{"formula": "HfBeSn", "sg": "P-6m2", "xc": "optB86b-vdW", "net magnetic moment [μB per atom]": 0.00}
{"formula": "GdBi2O4I", "sg": "P4/mmm", "xc": "DFT (r2SCAN)", "net magnetic moment [μB per atom]": 0.00}
{"formula": "PbBi2NpO8", "sg": "Cmmm", "xc": "DFT (r2SCAN)", "net magnetic moment [μB per atom]": 0.05}
{"formula": "Ba2RuO3N", "sg": "Immm", "xc": "DFT (r2SCAN)", "net magnetic moment [μB per atom]": 0.00}
{"formula": "Co₂Ir₂Rh", "sg": "P4/m", "case": "(1+1) SL", "xc": "PBEsol+SOC", "net magnetic moment [μB per atom]": 0.59}
{"formula": "ScHfV₂O₆", "sg": "P1", "xc": "r2SCAN+U", "net magnetic moment [μB per atom]": 0.00}
{"formula": "Co5Si", "sg": "Cmmm", "xc": "DFT (PBEsol)", "net magnetic moment [μB per atom]": 0.91}
{"formula": "full-Heusler TiCo₂Sn", "experiment": "saturation moment per atom = 0.49 μB", "xc": "PBEsol+SOC", "net magnetic moment [μB per atom]": 0.50}